[r2SCAN+rVV10] LaPtSb (lanthanum platinum antimonide) [#186]: mass per unit volume = 9.71 g/cm3, E_coh per atom = 5.67 eV per atom, electronic density of states at the Fermi level N(E_F) = 0.075 per eV per atom
[PBEsol+DMFT at 600 K] Li2Ni3O6 (lithium nickel oxide) [#12], double counting: following, kelvin: 600: relative DMFT spectral weight of the magnetic ions at the poorer gap edge (taken as 0 for no gap or a gap set by a wide band) = 2 %
[GGA-PBE] Co5Fe4S8 [F-43m]: magnetic moment per atom = 0.0 μ_B/atom
[HSE] intermetallic KAuPb [#194]: formation enthalpy = -0.1 eV per atom
[HSE] Cs2NaYH6 (cesium sodium yttrium hydride) [#225]: calculated smallest direct band-gap energy E_g,dir = 4.00 eV
[r2SCAN+U] Cr2NCl3 [P21/m]: calculated VBM–CBM gap = 0.3 eV
[r²SCAN] Na3AgSe2 (sodium silver selenide) [#167]: mass per unit volume = 3.58 g/cm3, energy relative to competing phases = 29 meV per atom, E_coh per atom = 2.84 eV per atom
[r²SCAN] ordered Ge0.5Si2.5N4 [#82], under biaxial strain of +4.5% in the (100) plane, other dimensions fixed: lowest zone-center optical phonon frequency (negative if imaginary) = 228.8 1/cm, orientationally averaged electronic relative permittivity ε_r,∞ = 4.759, static refractive index n(0) averaged over directions = 2.182
[r²SCAN] vacancy-ordered double perovskite cesium hexaiodotellurate(IV) (remark: without LO-TO splitting): ω_max(Γ) = 156 1/cm
[GGA-PBEsol] beta-trilithium antimonide: lowest zone-center optical phonon frequency (negative if imaginary) = 179.2 1/cm
[GGA-PBEsol] LaPd2Al3 [P6/mmm]: electron-phonon resistivity at 300 K along the direction of highest conductivity = 14.49 μΩ-cm, maximum-to-minimum directional resistivity ratio = 1.22, phonon-limited electrical resistivity at 77 K from the Ziman formula = 2.73 μΩ-cm, phonon-limited TCR at 300 K = 0.36 % per K, electron mean free time in the Drude model at 300 K = 10.1 fs, Drude plasma frequency ω_p from PBEsol = 5.42 eV
[r2SCAN+rVV10] Ti3K5O6F5 [#4]: total (electronic + ionic) dielectric constant = 30
[GGA-PBEsol] MgVFe4Si2 [P4/mmm]: magnetic moment per atom = 0.0 μ_B/atom
[GGA-PBEsol] intermetallic CrCo [#123], (110) surface, 3.5 Å thick film (remark: doubtful): specific surface energy = 3.4 J/m^2
[GGA-PBEsol] TlBiSe2 (thallium bismuth diselenide) [#12]: K_0 = 43 GPa; vs measured: TlBiSe2 (R-3m): bulk modulus 35.1 GPa (powder, equation of state under pressure)
[r2SCAN+rVV10] MgV2O5 [Cmcm]: volume = 12 Å^3/atom
[GGA-PBEsol] YSc2N3 (yttrium scandium nitride) [#164], [0001] axis strained uniaxially by -1%: E_strained − E_unstrained = 1.368 meV per atom, uniaxial stress (tension positive) = -3.613 GPa
[r²SCAN] intermetallic La2YIn [#123]: volume = 31 Å^3/atom
[r²SCAN] NiNa2P2O7 [#2]: magnetic moment per atom = 0.0 μ_B/atom
[r²SCAN] NiCuAl2 [P4/mmm]: lowest zone-center optical phonon frequency (negative if imaginary) = 156.9 1/cm, ab-plane electron-phonon resistivity at 300 K = 5.473 μΩ-cm, ρ_ph(300 K) along c = 6.062 μΩ-cm, λ_e-ph = 0.225, conduction-electron mean free path at 300 K = 23.52 nm
[GGA-PBE] CaAl2Ge2 (calcium aluminum germanide) [#164]: shear modulus of elasticity = 38 GPa, Young's modulus = 93 GPa
[r²SCAN] intermetallic Li2PtBi [#216]: mean absorption cross section per unit volume of a small sphere in water at wavelengths from 700 to 1350 nm = 10.9 μm² per μm³, mean absorption cross section per unit volume of a small sphere in water at wavelengths from 400 to 700 nm = 21.8 μm² per μm³
[GGA-PBE] rock-salt lithium chloride [#225], +3.6% (001) biaxial strain: calculated VBM–CBM gap = 6.0 eV; vs measured: unstrained LiCl (NaCl structure, Fm-3m): band gap 9.3 eV
[r2SCAN+U] Rh2O3 [R-3c]: mass per unit volume = 7.97 g/cm3; vs measured: density 8.2 g/cm³ (rhombohedral)
[r2SCAN+rVV10] RbCuO (rubidium copper oxide) [#63]: orientation-averaged dn/dp = 28.03 10⁻³ per GPa, stress-optical constant C_max = 60.5 per TPa, largest longitudinal-mode acousto-optic figure of merit = 202.36 10⁻¹⁵ s³/kg, maximum Brillouin figure of merit n⁷p²/(ρv) = 1073.2 10⁻⁹ m² s/kg
[BLYP] Zr3O [R-3c], P substituting for O, 1 in 8: density of electronic states g(E) within roughly 0.4 eV on either side of the Fermi level = 0.713 states/eV per atom
[GGA-PBEsol] intermetallic WNbMo2 [#10]: mass per unit volume = 12.25 g/cm3, mean NN distance = 2.733 angstrom, unit-cell edge length a = 2.742 angstrom, b-axis length = 4.462 angstrom, unit cell dimension c = 5.269 angstrom, β angle of the conventional unit cell = 99.68 °
[r²SCAN] intermetallic Nb2V3MoFe3 [#74]: volume = 14 Å^3/atom
[r²SCAN] ZrVGe2 (zirconium vanadium germanide) [#123] (remark: doubtful): lowest zone-center optical phonon frequency (negative if imaginary) = 102.7 1/cm
[r²SCAN] intermetallic Ba5Al12 [#71]: mass per unit volume = 3.39 g/cm3, energy relative to competing phases = 46 meV per atom, E_coh per atom = 3.38 eV per atom
[r²SCAN] intermetallic Rb2Cd5Sn3 [#139]: magnetic moment per atom = 0.0 μ_B/atom
[r²SCAN] intermetallic La13Sm3Mg4Cu4 [#160]: mass per unit volume = 5.83 g/cm3, electronic density of states at the Fermi level N(E_F) = 1.15 per eV per atom